Calculated properties

trigonal IST (In₃SbTe₂) (space group #164), (101̄0) surface plane, 7.5 Å thick film by PBEsol → surface ionization potential (IP) 4.26 eV
Ca2Fe3O8 (space group P-1) by r2SCAN+U → zz component of the Ca electric-field-gradient tensor in its principal axis system -2.31 ×10²¹ V/m², ηQ(Ca) 0.18, magnitude of the Ca quadrupole coupling constant 2.28 MHz, highest NQR transition frequency for Ca 0.486 MHz
rhombohedral HfP₂S₆ (space group #146), 300 K by r2SCAN+rVV10 → lattice thermal conductivity κL 5.5 W/(m K), isotope-pure lattice thermal conductivity (LTC) 5.5 W/(m K), phonon thermal conductivity for a grain size of 100 nm 3.0 W/(m K), lattice thermal diffusivity 3.7 mm²/s, ρc_v 1.50 MJ/(m³ K), heat-capacity-weighted phonon–phonon linewidth in per cent of frequency 1.0
hexagonal Mg₂P₇Ru₁₂ (space group #174) by r²SCAN → electronic density of states at the Fermi level N(EF) 0.39 per eV per atom
amorphous 90.7SiO₂-9.3P₂O₅ (mol%) by r2SCAN+rVV10 (remark: a learned potential made the glass) → volumetric mass density 2.33 g/cm3
hexagonal Al₃RhSc₂ (space group #194) by r²SCAN → average Sc Bader charge 1.47 e, average Rh Bader charge -3.74 e, average Al Bader charge 0.27 e
PtTe2 (space group P-3m1) by r2SCAN+D3(BJ) → atomic volume 24.7 Å3/atom [observed: volume 24.43 Å³/atom (diffraction)]
Pb2CdS3 (space group Immm), +4.5% biaxial strain in the (001) plane, other dimensions held by r²SCAN → average distance from each atom to its closest neighbor 2.863 Å, minimum distance from Cd to its nearest neighbors 2.793 Å, longest Cd bond length in the first coordination shell 3.081 Å
double perovskite strontium cobalt tungstate (space group #87), (100) surface plane, 11.0 Å thick film by HISS (remark: not the ground state) → calculated electronic band gap 3.09 eV
spinel magnesium scandium selenide by r²SCAN → ion-clamped dielectric constant 6.61, phonon contribution to the static permittivity 8.02, refractive index 2.57, optical anisotropy Δn 0.000, electronic zero-frequency reflectivity R(0) 0.194, high-frequency polarizability α∞ 27.1 Å³ per formula unit
orthorhombic AsNi₂Sn (space group #59), (001) surface plane, 19.5 Å thick film by HSE06 → workfunction 4.41 eV
amorphous SiO₂/largely crystalline HfO₂ with a layer of Li-U oxide containing 50% Li and 50% U by r²SCAN (remark: a learned potential made the glass) → threshold voltage shift -0.603 V, increase in total thickness (Δd) 2.494 Å, formation energy E_f per cation (crystalline oxide reference) -0.186 eV
tetragonal In₂PPt₈ (space group #123), neutral phosphorus antisite on the platinum site (site 3 of 3), supercell size: 33 atoms by r²SCAN (remark: doubtful: the result may have an error that comes from the set-up or the analysis) → average outward displacement of the defect's nearest neighbors 0.152 Å
Mg3Ir2Si3 (space group Pnma) by r²SCAN → partial DOS of Ir 5d states at EF per eV and Ir atom 0.26, partial DOS of Si 3p states at EF per eV and Si atom 0.30
Ba(PF6)F (space group P-1), electrons by r2SCAN + SOC → thermopower S with 1e+18 carriers/cm³ at 600 K -523 μV/K, thermopower S with 1e+19 carriers/cm³ at 600 K -327 μV/K, thermopower S with 1e+20 carriers/cm³ at 600 K -147 μV/K, thermopower S with 1e+21 carriers/cm³ at 600 K -40 μV/K
monoclinic C₅H₁₂ClNO (space group #14) by r2SCAN+rVV10 → formation energy -0.37 eV per atom